AM05 predicts that CIn2Sc4 (No. 139) (in the unit cell of Sc4In2O) has a calculated band gap of 0.00 eV.

r²SCAN+U+rVV10 predicts that RbLiMn2Cl6 (C2/c) has a calculated band gap of 4.70 eV.

hybrid DFT (HSE06) predicts that the (110) surface of BiInMgSn (No. 99) (film thickness 7.3 Å) has a calculated band gap of 0.00 eV.

hybrid DFT (HSE06) predicts that BaO8Si2Sr3 (No. 4) has a calculated band gap of 6.44 eV.

In the lab, WMoS4 (alloy, P63/mmc) shows a band gap of 1.4 eV (photoluminescence at ambient conditions). rev-vdW-DF2 gives WMoS4 (Pc) a calculated band gap of 0.91 eV.

DFT (r2SCAN) gives Au2BrCs3 (No. 71) a calculated band gap of 2.93 eV.

hybrid DFT (HSE06) predicts that BO8TcTe (No. 20) has a calculated band gap of 1.15 eV.

DFT (r2SCAN) gives TiRuRhZn (F-43m) a calculated band gap of 0.00 eV.

hybrid DFT (HSE06) gives MoO2Sn (No. 13) a calculated band gap of 0.00 eV.

Experiment gives MgO3Zn2 (alloy, P63mc) a band gap of 3.99 eV (film, optical transmission). DFT-PBEsol predicts that MgO3Zn2 (No. 119) (+2% (001) biaxial strain) has a calculated band gap of 1.36 eV.

hybrid DFT (HSE06) predicts that Ga2LaRh2 (No. 129) has a calculated band gap of 0.00 eV.

DFT-PBEsol gives Ga3Mn2 (No. 164) (-1.2% (0001) biaxial strain) a calculated band gap of 0.00 eV.